DFT results

Compound & Space group & System & observed & Method & Remark & Result \\
\hline
CuSbTe & C2/m, monoclinic & - & - & r2SCAN+rVV10 & - & fraction of incident sunlight absorbed by an opaque specimen 58 %; luminous transmittance T$_{lum}$ for a 10 nm thin film 23 %; energy width ΔE of the hyperbolic window 0.00 eV; average imaginary part of the interband relative permittivity (800–2500 nm) 4.7 \\
ZnPtAg$_3$ & Cm, monoclinic & - & - & PET-MAD-S 1.6 (machine-learned potential) & - & formation energy -0.08 eV atom⁻¹ \\
Ca$_4$TlPb$_3$ & Im-3m, cubic & - & - & DFT-PBEsol & - & formation energy -0.55 eV atom⁻¹ \\
MgFeTi$_4$O$_{10}$ & Amm2, orthorhombic & - & - & a test of r2SCAN+U's magnetic order (no splitting calculated) & not an altermagnet & HSE06-calculated average altermagnetic (AM) splitting of opposite-spin bands 0.000 eV \\
Nb4N5 & I4/m & -0.75% uniaxial strain along [100] & unstrained Nb4N5 (I4/m): a = 6.873, c = 4.298 Å (diffraction) & DFT-r2SCAN & - & c-axis lattice parameter 4.284 Å; density ρ 7.272 g cm⁻³; mean nearest-neighbour distance 2.108 Å; minimum first-shell distance around N 2.071 Å; distance from N to its farthest first-shell neighbor 2.212 Å; mean ε$_{trans}$ 0.145 % \\
HfTa$_2$W$_3$ & Cmm2, orthorhombic & - & - & DFT-PBEsol & without LO-TO splitting & top zone-centre optical mode 207 cm⁻¹ \\
BiNS$_2$F$_6$ & Cmmm, orthorhombic & - & - & HSE06+D3 & doubtful & average electron effective mass 1.22 m_e \\
La$_2$NiP$_2$ & I4/mmm, tetragonal & +3% biaxial strain in the (100) plane & - & HSE12s & - & lowest Γ-point phonon frequency excluding acoustic modes (imaginary reported as negative) 67.31 cm⁻¹ \\
Ta$_5$Mn$_4$Ni & P4/mmm, tetragonal & - & - & DFT-HSE06 & - & calculated band gap E$_g$ 0.00 eV \\
VW$_2$CN$_2$(11-20) surface & P-6m2, hexagonal & 4.3 Å film & - & optB88-vdW & - & WF 4.20 eV \\
Y$_6$BiAs$_2$S$_3$ & C2/m, monoclinic & - & - & DFT-r2SCAN & - & average imaginary part of the interband relative permittivity (800–2500 nm) 9.7 \\
C$_6$H$_5$Br$_3$Se(110) surface & C2/c, monoclinic & outermost layer H, subsurface H$_2$Br$_2$, from the bulk band edges & - & DFT-HSE06 & - & surface electron affinity (EA) 4.54 eV \\
HfZrO$_4$ & Pc, monoclinic & silicon dopant on a hafnium site paired with a magnesium dopant on a hafnium site, an ordered alloy & - & DFT-HSE06 & - & association energy for Fermi energy at mid-gap (> 0 is attractive) 0.62 eV \\
SrSi$_7$P$_{10}$ & P1, triclinic & carbon dopant on a phosphorus site, site 1a at 0.35 0.43 0.25, in the growth that favours it most & - & r2SCAN with HSE06 band edges & - & formation energy with the Fermi level at midgap 1.53 eV \\
C$_3$H$_{12}$BN & P2$_1$/c, monoclinic & - & - & r2SCAN+rVV10 & - & calculated band gap E$_g$ 6.64 eV \\
HfBi$_4$ & P4/mcc, tetragonal & - & - & r2SCAN+rVV10 & - & R at λ = 450 nm 57 %; R at λ = 550 nm 58 %; R at λ = 633 nm 61 %; R at λ = 650 nm 62 % \\